Calculated properties

## P-6m2 MoP(10-10) on Im-3 IrP3(110)
r2SCAN+rVV10 results
remark: this method failed a lab check: work of separation
work of separation: 1.96 J/m²

## C7H3NO5W (P21/c)
r2SCAN+rVV10 results
field gradient Vzz (W): 16.4 ×10²¹ V/m²
field gradient's asymmetry (W): 0.08
field gradient Vzz (N): -4.50 ×10²¹ V/m²
field gradient's asymmetry (N): 0.03
quadrupole coupling size (N): 2.22 MHz
highest NQR line (N): 1.69 MHz

## AlCrW2O8 (P2/c)
r2SCAN+U results
elastic constant (C46): -13.5 GPa

## CrB (chromium monoboride) (Cmcm), double counting: fixed, bands: r2scan, kelvin: 600
r2SCAN+DMFT at 600 K with a fixed double counting results
magnetic ions' share of the states at the poorer edge of the gap by DMFT, taken as 0 if there is no gap or a wide band sets it: 0.00 %

## ordered spinel Li2NiGe3O8
r2SCAN+U results
electrons per atom (filled shells, Ni 3d): 8.2
band centre from the valence band top (filled shells, Ni 3d): -2.25 eV
electrons per atom (filled shells, Ge 4s): 0.6
band centre from the valence band top (filled shells, Ge 4s): -7.77 eV
electrons per atom (filled shells, Ge 4p): 0.9
band centre from the valence band top (filled shells, Ge 4p): -4.84 eV

## CuInSe2 (copper indium selenide) (R-3m), +3% biaxial strain in the (0001) plane, other dimensions held
mBEEF results
density of states within about 0.2 eV of the Fermi level: 0.485 states/eV per atom
mean Fermi velocity: 4.001 10⁵ m/s

## tetradymite (Bi2Te2S) (R-3m), Vac(S) defect
r2SCAN+rVV10 with HSE06 band edges results
remark: further charges may be stable
unpaired electrons (charge +2): 0.00
unpaired electrons (charge +1): 1
unpaired electrons (charge 0): 0.00

## V3MoB4 (Pmm2)
r2SCAN results
mean Bader charge (V): 1.12 e
mean Bader charge (Mo): 0.60 e
mean Bader charge (B): -0.99 e

## Cs2I3O8(IO3) (P63)
r2SCAN results
calculated least direct gap: 3.43 eV
calculated band gap with spin-orbit coupling: 3.33 eV

## RbSc5Te7Se (Cm)
SOGGA results
hole mass (harmonic mean over directions): 0.225 m_e

## L10 VPt
TM results
volume: 13.9 Å³/atom
lab value: volume = 14.08 Å³/atom (diffraction)

## Co2Cu2Ni (P1)
HSE06 results
density of states within about 0.4 eV of the Fermi level: 0.308 states/eV per atom
spin polarisation near the Fermi level: -33.85 %
largest spin moment on one atom: 1.968 μB

## SrPd2Ge2 (P4/nmm)
r2SCAN results
interband ε2 (0.5 eV): 38
interband ε2 (0.75 eV): 59
interband ε2 (1 eV): 45
interband ε2 (1.25 eV): 26
interband ε2 (1.5 eV): 18
interband ε2 (2 eV): 9.4

## In3HfF7 (Cm), mobile electrons
HSE06 + SOC results
Seebeck coefficient at 900 K (doping 1e+18 per cm³): -651 μV/K
Seebeck coefficient at 900 K (doping 1e+19 per cm³): -453 μV/K
Seebeck coefficient at 900 K (doping 1e+20 per cm³): -258 μV/K
Seebeck coefficient at 900 K (doping 1e+21 per cm³): -97 μV/K

## NiAs-type titanium(II) selenide (P63/mmc), (11-20) slab, 10.1 Å film
SevenNet-0 (machine-learned potential) results
surface energy: 0.63 J/m2

## AgBi2GeTe4 (P2/m)
r2SCAN+rVV10 results
unscreened plasma energy of free electrons: 5.46 eV
least unscreened plasma energy over polarisations: 5.17 eV
lowest plasmon: 6.00 eV
plasmonic quality −ε1/ε2 at 633 nm: 0.30
sunlight absorbed by an opaque piece: 30 %
daylight through a 10 nm film: 9 %

## 4H-gallium monoarsenide (P63mc)
r2SCAN+rVV10 results
shear modulus: 48 GPa
Young's modulus: 118 GPa
lab value: GaAs (F-43m): Young's modulus = 117 GPa; GaAs (phase not stated): shear modulus = 46.6 GPa (isotropic average)

## SrPb2O2Br2 (C2/m)
r2SCAN+rVV10 results
hole mass (at 13° from the normal to the ab plane): 2.4 m_e
hole mass (along b): 5.9 m_e
hole mass (at 13° from a): 25 m_e

## YMg4Ga2 (P42/mnm)
r2SCAN results
mean Bader basin volume (Y): 19.3 Å³
mean Bader basin volume (Ga): 45.6 Å³

## Y5NiSe4 (I4/m)
r2SCAN results
net magnetic moment: 0.09 μB/atom

## ScMnP (Pnma)
r2SCAN results
volume: 15.3 Å³/atom

## La2MoO6 (I41/acd), (101) slab, outermost layer O, subsurface a half layer of O, La and Mo
r2SCAN results
filled surface states above valence top: 0.23 eV
tensile surface stress averaged over directions: 0.4 N/m

## AuGaSe2 (Ibam)
PET-OMat-S+D3(BJ) (machine-learned potential) results
volume: 22.2 Å³/atom

## InAsTe3 (P21/m)
r2SCAN+rVV10 results
remark: without scattering by electrons
lattice thermal conductivity along b at 300 K by the Boltzmann equation in r2SCAN: 1.60 W/(m K)
lattice thermal conductivity along c at 300 K by the Boltzmann equation in r2SCAN: 0.48 W/(m K)
lattice thermal conductivity in its best direction at 300 K by the Boltzmann equation in r2SCAN: 1.60 W/(m K)

## SnB4O7 (tin(II) tetraborate) (Pmn21)
r2SCAN shifted to the HSE06 gap results
onset of direct absorption at 1 per μm: 5.46 eV
calculated onset above band gap: 0.66 eV
onset of direct absorption at 10 per μm: 5.83 eV
direct absorption at 589 nm: 0.00 per μm
efficiency of an ideal solar cell 0.5 μm thick by direct absorption: 0.0 %

## TiW7 (Im-3m)
r2SCAN results
shear modulus: 133 GPa
Young's modulus: 347 GPa
Poisson ratio: 0.30
density: 17.5 g/cm³
hydrostatic bulk modulus: 295 GPa
universal anisotropy index: 0.09

## In0.875Ga0.125P/In0.625Ga0.375P interface (substrate: InP(001))
HSE06 + SOC results
electron barrier from the first layer into the second: 0.096 eV
hole barrier from the first layer into the second: -0.107 eV
calculated first layer's gap: 1.345 eV
calculated second layer's gap: 1.334 eV

## Al0.6Mg0.4O0.95N0.24/GaN stack
r2SCAN with hybrid band edges results
remark: a learned potential made the glass; this method failed a lab check: barrier for electrons
electron barrier: 1.636 eV

## VMn3Ru4 (Pmmm)
r2SCAN results
site moments (V): 0.13 μB

## Y2AlSi2 (C2/m)
r2SCAN results
lattice constant a: 7.011 Å
lattice constant b: 8.756 Å
lattice constant c: 4.076 Å
density: 4.255 g/cm³
mean distance to the nearest neighbour: 2.682 Å
mean distance from Al to its 4 nearest neighbours: 2.625 Å

## RbSb (P21/c)
r2SCAN+rVV10 results
gap slope with pressure: 54.9 meV/GPa
calculated gap slope with log volume: -0.89 eV
calculated least direct gap slope with log volume: -1.08 eV
hydrostatic bulk modulus: 16.3 GPa

## RbCrUO6 (P21/c)
r2SCAN+U results
largest atomic moment: 0.80 μB
magnetisation: 0.00 T
lead of parallel spins over the best other order: -2 meV per magnetic atom